First-principles data

According to optB88-vdW, FeTeSe (space group No. 10) has a DOS within ~0.2 eV of E_F of 0.230 states/eV per atom.
Experimentally, V2O3 (R-3c) has an ordered moment of 1.2 μB (for V). According to optB88-vdW, corundum-type V₂O₃ has a DOS within ~0.2 eV of E_F of 0.892 states/eV per atom, a spin polarization near the Fermi level of 73.29 % and a maximum site-projected spin moment of 1.825 μB.
According to r²SCAN, the (101) surface of Ca5Ag4Zn (space group P4/mmm) (7.2 Å film) has a DOS within ~0.2 eV of E_F of 0.590 states/eV per atom.
According to GGA-PBEsol, CV₂ (space group No. 164) (+1.8% [0001]/[1-100] shear strain) has a DOS within ~0.2 eV of E_F of 0.529 states/eV per atom, an average Fermi velocity of 2.209 10⁵ m/s, a strain-induced change in total energy of 0.455 meV/atom and a τ of 0.411 GPa.
At the r²SCAN level, ScRu2Bi (space group Fm-3m) shows a DOS within ~0.2 eV of E_F of 0.165 states/eV per atom.
At the DFT-LDA level, HfPtAgCu (space group No. 119) (in the unit cell of HfPtPdCu) shows a DOS within ~0.2 eV of E_F of 0.464 states/eV per atom and an average Fermi velocity of 3.098 10⁵ m/s.
According to LAK, delta-AuSn (space group No. 194) (+0.75% [0001] uniaxial strain) has a DOS within ~0.2 eV of E_F of 0.332 states/eV per atom, an average Fermi velocity of 11.95 10⁵ m/s, a strain-induced change in total energy of 0.391 meV/atom and a σ (uniaxial, tension positive) of 0.533 GPa.
According to GGA-PBEsol, TiTaCo (space group No. 69) (+3% isotropic strain within the (010) plane) has a DOS within ~0.2 eV of E_F of 1.163 states/eV per atom, a strain-induced change in total energy of 19.30 meV/atom and an average in-plane stress (tensile positive) of 7.069 GPa.
According to GGA-PBEsol, Zr₂RuGe₂ (space group No. 127) has a DOS within ~0.2 eV of E_F of 0.342 states/eV per atom.
According to r²SCAN, Li₃NiH₆ (space group No. 12) has a DOS within ~0.2 eV of E_F of 0.170 states/eV per atom.
At the r²SCAN level, hexagonal close-packed Pt (remark: doubtful) shows a DOS within ~0.2 eV of E_F of 1.566 states/eV per atom.
At the HISS level, VN₂S₆ (space group No. 146) ((0001)-plane biaxial strain: +2.25%, cell clamped out of plane) shows a DOS within ~0.2 eV of E_F of 0.309 states/eV per atom.
At the SCAN+rVV10 level, OsTlOCl₄ (space group No. 12) ((100)-plane biaxial strain: +3%, cell clamped out of plane) shows a DOS within ~0.2 eV of E_F of 0.536 states/eV per atom.
At the r²SCAN+SOC level, Fe2InB2 (space group Cmmm) (on the lattice of Fe2AlB2) shows a DOS within ~0.2 eV of E_F of 0.201 states/eV per atom, a maximum site-projected spin moment of 1.522 μB and a largest absolute orbital contribution to an atom's magnetic moment of 0.012 μB.
According to DFT-LDA, LaAlGe (space group No. 109) has a DOS within ~0.2 eV of E_F of 0.177 states/eV per atom.
At the r²SCAN level, a (100) film of IrSn4 (about 13 Å thick, with Pb for the outermost Sn) (remark: doubtful) shows a DOS within ~0.2 eV of E_F of 0.527 states/eV per atom.
According to AM05, A15 Nb₃Ge has a DOS within ~0.2 eV of E_F of 1.436 states/eV per atom.
According to r²SCAN+rVV10, NiAl₃ (space group No. 12) (+1% [100] uniaxial strain) has a DOS within ~0.2 eV of E_F of 0.450 states/eV per atom and an average Fermi velocity of 6.859 10⁵ m/s.
According to optPBE-vdW, Fe2Pt3Co2 (space group C2/m) has a DOS within ~0.2 eV of E_F of 1.026 states/eV per atom, a spin polarization near the Fermi level of -53.71 % and a maximum site-projected spin moment of 2.725 μB.
According to DFT-LDA, CaCu2Sn (space group P4/mmm) has a DOS within ~0.2 eV of E_F of 0.420 states/eV per atom and an average Fermi velocity of 7.729 10⁵ m/s.
According to r²SCAN, a (110)-oriented surface of Cs₂BiF₆ (space group No. 225) (thickness t = 9.9 Å) has a DOS within ~0.2 eV of E_F of 0.455 states/eV per atom.
At the GAM level, Au3ZnAl2 (space group P4/mmm) shows a DOS within ~0.2 eV of E_F of 0.286 states/eV per atom.
According to DFT-LDA, Fe₄TiSi₃ (space group No. 123) (+2% isotropic strain within the (001) plane) has a DOS within ~0.2 eV of E_F of 0.278 states/eV per atom.
As measured, MnCu4In (P63mc) has an ordered moment of 4.5 μB (for Mn, at 22 K, by neutron diffraction). According to LDA+SOC, MnCu₄In (space group No. 216) has a DOS within ~0.2 eV of E_F of 0.358 states/eV per atom, a maximum site-projected spin moment of 3.653 μB and a largest absolute orbital contribution to an atom's magnetic moment of 0.013 μB.